DFT results

TaHfN<sub>2</sub> (space group P-6m2, no. 187); r2SCAN; softest optical mode frequency at q = 0 (negative if unstable) 111.5 cm-1; phonon-limited basal-plane resistivity at 300 K 41.44 μΩ cm; c-axis resistivity due to electron-phonon scattering at 300 K 18.10 μΩ cm; e-ph coupling constant 0.570; electron mean free path at 300 K 5.274 nm
ZrSiO4 (space group I41/amd), at 5 GPa; PBEsol; C<sub>33</sub> 490.6 GPa; C<sub>44</sub> 107.4 GPa; ν<sub>VRH</sub> 0.312; v<sub>L</sub> (polycrystal) 9.005 km/s; speed of sound (shear waves, polycrystal) 4.705 km/s; Debye temperature derived from elastic moduli 711.5 K [measured: ZrSiO4 (zircon, I41/amd) at ambient pressure: C33 489.3 GPa (single crystal, 298 K, nonmetamict), C44 113.3 GPa, Poisson's ratio 0.25 (298 K), longitudinal speed of sound 8.935 km/s (single crystal, 298 K, Hill average from single-crystal elastic constants, ultrasonic pulse), transverse speed of sound 4.828 km/s (single crystal, 298 K, Hill average from single-crystal elastic constants, ultrasonic pulse), Debye temperature 725 K (from elastic constants set iii)]
ordered CoSe<sub>0.75</sub>S<sub>1.25</sub> (space group R3, no. 146); r2SCAN; density 5.78 g/cc; energy relative to competing phases 25 meV atom⁻¹; cohesive energy 3.83 eV atom⁻¹; Fermi-level density of states 0.28 per eV per atom
CdCrO3(SO4) (space group P-1); r2SCAN; density 2.92 g/cc; cohesive energy 4.30 eV atom⁻¹
PtPdRaO<sub>4</sub> (space group Pnma, no. 62); r2SCAN; formation enthalpy -1.32 eV atom⁻¹
IrRu<sub>2</sub> (space group P-3m1, no. 164); PBEsol; average volume per atom 13.6 A^3/atom
B3 beryllium telluride, +2.25% biaxial strain in the (001) plane, other dimensions held; GFN1-xTB (tight binding); total energy per atom referenced to zero strain 13.19 meV atom⁻¹; average of the two in-plane principal stresses (tension taken as positive) 4.177 GPa
diamond-cubic germanium, (001) facet, 10.1 Å film, hydrogen-capped; MACE-MPA-0 (machine-learned potential); surface energy γ relative to the bulk crystal and gas-phase H<sub>2</sub> 0.561 J m-2
PtMo<sub>2</sub>Ti (space group P4<sub>2</sub>/mmc, no. 131); r2SCAN; average volume per atom 15.6 A^3/atom
Fe<sub>2</sub>Ba<sub>3</sub>O<sub>7</sub> (space group Cmcm, no. 63); HSE06; calculated minimum direct band gap 0.97 eV; density 6.38 g/cc
IrLaB (space group P2<sub>1</sub>3, no. 198); r2SCAN; density 10.49 g/cc; energy relative to competing phases 148 meV atom⁻¹; cohesive energy 6.38 eV atom⁻¹; Fermi-level density of states 0.82 per eV per atom
ordered In<sub>0.5</sub>Sc<sub>0.5</sub>N (space group R3m, no. 160); LDA; average volume per atom 14.5 A^3/atom
NbWC (space group R3m, no. 160), on the lattice of WMoC; PBE; DOS within ~0.2 eV of E<sub>F</sub> 0.587 states/eV per atom; Fermi-surface average of v<sub>F</sub> 5.316 10⁵ m/s
SnLuKO<sub>4</sub> (space group P2<sub>1</sub>/c, no. 14); r2SCAN+rVV10; magnetization M 0.00 Bohr magnetons per atom
Pb<sub>4</sub>AuK<sub>3</sub> (space group Pmmn, no. 59); r2SCAN+rVV10; average volume per atom 36.7 A^3/atom
BiSBr (bismuth thiobromide), two-dimensional (2D) nanosheet, -1.5% biaxial strain in its plane; PBE; ionisation energy 6.61 eV
LiAlCl4 (space group Pc); r2SCAN+rVV10; density 1.96 g/cc; energy relative to competing phases -6 meV atom⁻¹; cohesive energy 3.72 eV atom⁻¹
Ti<sub>2</sub>P (space group P-62m, no. 189); phonons alone in r2SCAN, at 300 K; electronic mean free path ℓ at T = 300 K calculated with r²SCAN 2.0 nm
Pt5AlP (space group P4/mmm); PET-OMAD-S (machine-learned potential) (remark: without LO-TO splitting); highest phonon wavenumber at q = 0 (without LO–TO splitting) 358 cm-1
WMoHfC<sub>2</sub> (space group R3m, no. 160); PBEsol; calculated bandgap 0.00 eV
Zn<sub>5</sub>La (space group P6/mmm, no. 191); LDA; DOS within ~0.2 eV of E<sub>F</sub> 0.389 states/eV per atom
In<sub>3</sub>Au<sub>3</sub>Li<sub>4</sub>Na<sub>2</sub> (space group I-4m2, no. 119); r2SCAN; lowest of the three principal plasma energies 5.78 eV; solar absorption efficiency of a flat surface 23 %; plasmonic FOM (−Re ε/Im ε) at 633 nm 3.41; reflectivity at 633 nm 87 %; visible light transmittance of a film 10 nm thick 63 %
GaB2N2P (space group Cm); PET-OMat-S (machine-learned potential); average volume per atom 13.4 A^3/atom
theta-Al2O3 (space group C2/m); r2SCAN; density 3.62 g/cc; energy relative to competing phases 20 meV atom⁻¹; cohesive energy 6.43 eV atom⁻¹ [measured: density 3.6 g/cm³ (θ, approximate value); Al2O3 (phase not stated): cohesive energy 6.33 eV per atom (atomization enthalpy at 298 K, from measured heats, thermochemical cycle)]
KTaO<sub>3</sub> (potassium metatantalate) (space group Pm-3m, no. 221), -1% biaxial strain in the (001) plane; r2SCAN; average volume per atom 12.6 A^3/atom [measured: unstrained KTaO3 (Pm-3m): volume 12.69 Å³/atom (298 K, diffraction)]
PbAu<sub>2</sub>Sb (space group P-6m2, no. 187); r2SCAN+rVV10; average volume per atom 24.2 A^3/atom
corundum-type In2O3 (space group R-3c), (10-11) surface, 9.2 Å film; LDA (remark: doubtful: it includes the strain energy of another functional's geometry); surface energy per unit area 1.69 J m-2
ordered Hg<sub>0.5</sub>Zn<sub>0.5</sub>CrO<sub>4</sub> (space group Pm, no. 6); G0W0 with spin-orbit coupling; calculated bandgap 3.32 eV
defect chalcopyrite Al<sub>2</sub>HgTe<sub>4</sub>; PET-MAD-S 1.6 (machine-learned potential); directionally averaged lattice thermal conductivity κ<sub>L</sub> at 300 K 1.988 W/(m·K); lattice thermal conductivity perpendicular to the c axis at 300 K 2.015 W/(m·K); κ<sub>L</sub>,c(300 K) 1.933 W/(m·K); Tr(κ<sub>L</sub>)/3 at 300 K with zero isotopic mass variance 2.004 W/(m·K)
H in W–20 ppm Os at 280 °C; PBE with harmonic transition-state theory and trapping; log10 of the apparent diffusivity in m²/s -8.491; log₁₀[Φ/(mol m⁻¹ s⁻¹ Pa^(−1/2))] -17.87
TiSiO<sub>4</sub> (titanium orthosilicate) (space group C2/m, no. 12), neutral vacant oxygen site (next to 3 Si), 36-atom cell; r2SCAN; average nearest-neighbor outward relaxation at the defect site 0.226 angstrom; displacement d<sub>max</sub> of the most displaced host atom 1.123 angstrom
SiNCl (space group Pca2<sub>1</sub>, no. 29); HSE06; calculated minimum direct band gap 7.07 eV